Within PBEsol+DMFT, inverse Heusler Mn2FeGa (space group F-43m) is found to have a computed band-gap energy of 0.00 eV.

Within r2SCAN+U, Tl2Np2O7 (space group C2/m) is found to have a magnitude of the spin contribution to the neptunium magnetic moment in the presence of SOC of 0.81 μB.

Zr4Cu3Ni5Sn4 (space group P-43m) was studied in optB88-vdW, where its DOS within ~0.4 eV of EF equals 0.353 states/eV per atom.

HfSi2(010) on hexagonal Co(0001), fit 3 was studied in r2SCAN+rVV10, where its W_sep equals 4.26 J m⁻², its shortest interatomic distance across the interface equals 2.24 Å and its contact potential difference Φ(HfSi2) − Φ(Co) equals 0.262 eV.

Interstitial H (H_i) in MgB9N (space group R-3m) (in the growth limit that most favours this defect) was studied in r2SCAN with HSE06 band edges (remark: further charges may be stable), where its ΔEf(q = -1) with the Fermi energy at the VBM equals 4.18 eV.

Within PBEsol, PdPt6Ni5 (space group Immm) is found to have a DOS within ~0.4 eV of EF of 1.450 states/eV per atom, a spin polarization P close to the Fermi level of -35.71 % and a maximum local spin moment of 0.783 μB.

Within r2SCAN, Na3Ce2TiS6 (space group C2/m) is found to have a convex hull distance ΔE_hull of 50 meV per atom, a cohesive energy Ec of 4.68 eV per atom and a volumetric mass density of 3.56 g/cm3.

KNa5Bi2 (space group P3m1) was studied in r2SCAN+rVV10, where its convex hull distance ΔE_hull equals 22 meV per atom, its cohesive energy Ec equals 1.95 eV per atom, its volumetric mass density equals 3.65 g/cm3 and its SOC-corrected formation energy equals -0.481 eV per atom.

SrAg2Al (space group R-3m) was studied in r2SCAN, where its ε2^inter(0.5 eV) equals 20, its ε2^inter(0.75 eV) equals 13, its ε2^inter(1 eV) equals 17, its ε2^inter(1.25 eV) equals 16, its ε2^inter(1.5 eV) equals 8.6 and its ε2^inter(2 eV) equals 4.2.

Within r2SCAN, Y2NiGa12 (space group P4/nbm) is found to have an Y 4d projected DOS at the Fermi level (states/eV per Y atom) of 0.35, a Ni 3d projected DOS at the Fermi level (states/eV per Ni atom) of 0.27, a Ga 4s projected DOS at the Fermi level (states/eV per Ga atom) of 0.052 and a Ga 4p projected DOS at the Fermi level (states/eV per Ga atom) of 0.15.

FeF4 (space group P21/c) was studied in r2SCAN+U, where its magnetization equals 0.00 T and its energy gain of the FM state over the most stable alternative spin configuration equals -15 meV per magnetic atom.

Within r2SCAN+rVV10, FrK3Se2 (space group Pmc21) is found to have a ΔEf of -1.28 eV per atom.

Within r2SCAN, the 193Ir Mössbauer spectrum of Sc4Ir2Si (space group R-3m) is found to have an Ir isomer shift relative to Ir metal of 2.29 mm/s.

Within the Boltzmann equation for a metal (r2SCAN, scaled by Ziman's formula, with PBEsol's spin-orbit correction), Hf3ZnN (space group Cmcm) is found to have a phonon-limited resistivity at 77 K from the Ziman formula (r2SCAN, including any spin-orbit correction) of 7.66 μΩ-cm.

ScTaO4 (space group P1) was studied in HSE06, where its relative energy vs. P2/c ordering equals 44.85 meV per atom.

Zr2ZnN (space group Cmcm) was studied in r2SCAN, where its ħω_max equals 72 meV.

InSe (space group Pmmn) was studied in r2SCAN+rVV10, where its CIE 1976 lightness equals 67, its a* coordinate in CIELAB color space equals -2, its color parameter b* equals -2 and its CIELAB chroma C* equals 3.

MoRu/ZrO2 was studied in r2SCAN with HSE06 band edges (remark: a learned potential made the glass; doubtful), where its φBp equals 3.75 eV.

Na6MnTe4 (space group P63mc) was studied in r2SCAN+rVV10, where its conduction-band density-of-states effective mass equals 0.34 m_e, its conduction band effective density of states Nc at 300 K equals 5e+18 cm⁻³, its CB1–CB2 separation within the CBM spin channel equals 0.19 eV, its effective mass (holes) equals 1.7 m_e, its effective hole mass for density of states calculations equals 1.8 m_e and its VB effective density of states at 300 K equals 6e+19 cm⁻³.

Within r2SCAN, NiRuZnGe (space group F-43m) is found to have an ε2^inter(3 eV) of 12 and an ε2^inter(5 eV) of 7.7.

Within r2SCAN+rVV10, Cs4K2SbAs (space group P-6m2) is found to have a mean Bader charge on cesium atoms of 0.62 e, a mean Bader charge on potassium atoms of 0.70 e, a mean Bader charge on antimony atoms of -1.93 e and a mean Bader charge on arsenic atoms of -1.94 e.

MgIr2Al3 (space group Cmmm) was studied in r2SCAN, where its ΔEf equals -0.72 eV per atom.

Within r2SCAN, Rh3Ge2 (space group Cmcm) is found to have a density of states at the Fermi level of 0.55 per eV per atom.

Y3ZnN (space group Pnma) was studied in r2SCAN, where its 450 nm reflectance equals 44 %, its 550 nm reflectance equals 43 %, its 633 nm reflectance equals 44 % and its 650 nm reflectance equals 44 %.

In experiments on CuMnO2 (C2/m), the volume is 11.38 Å³/atom (diffraction). CuMnO2 (space group P-1) was studied in r2SCAN, where its cell volume per atom equals 11.5 Å3/atom.

Within r2SCAN, Gd2Ru2O7 (space group Fd-3m) (remark: may be too low, without LO-TO splitting) is found to have a frequency of the highest phonon mode of 691 cm⁻¹.

glassy Hf0.87Si0.13O1.797N0.135 was studied in r2SCAN+rVV10 (remark: a learned potential made the glass), where its harmonic specific heat at 100 K equals 0.118 kJ/(kg K), its harmonic specific heat at 150 K equals 0.176 kJ/(kg K), its harmonic specific heat at 200 K equals 0.222 kJ/(kg K), its harmonic specific heat at 250 K equals 0.257 kJ/(kg K), its harmonic specific heat at 300 K equals 0.283 kJ/(kg K) and its harmonic specific heat at 400 K equals 0.318 kJ/(kg K).

Fe(100) on KNdTe2(10-11), fit 2 was studied in r2SCAN+rVV10 (remark: this method failed a lab check: work of separation), where its W_sep equals 0.861 J m⁻².

Within PBEsol, BaIrRhCu (space group R3m) is found to have a DOS within ~0.4 eV of EF of 0.885 states/eV per atom, a spin polarization P close to the Fermi level of -7.83 % and a maximum local spin moment of 0.270 μB.

Within r2SCAN+rVV10, Pnnm CaCl2(010) on Pbca ZnSb(010) is found to have a W_sep of 0.26 J m⁻², a shortest interatomic distance across the interface of 2.47 Å and an interface dipole Δ of 0.61 eV.

Within r2SCAN+U, BaNd2CoO5 (space group Immm) is found to have a conduction-band density-of-states effective mass of 0.91 m_e, a conduction band effective density of states Nc at 300 K of 2.2e+19 cm⁻³, a CB1–CB2 separation within the CBM spin channel of 0.61 eV, an effective mass (holes) of 5.3 m_e, an effective hole mass for density of states calculations of 7.7 m_e and a VB effective density of states at 300 K of 5.4e+20 cm⁻³.

Within r2SCAN, MgAu6Zn2 (space group P-3m1) is found to have an abs. cross section per particle volume (small sphere in water, 400–700 nm) of 23 μm²/μm³ and an abs. cross section per particle volume (small sphere in water, 700–1350 nm) of 1.3 μm²/μm³.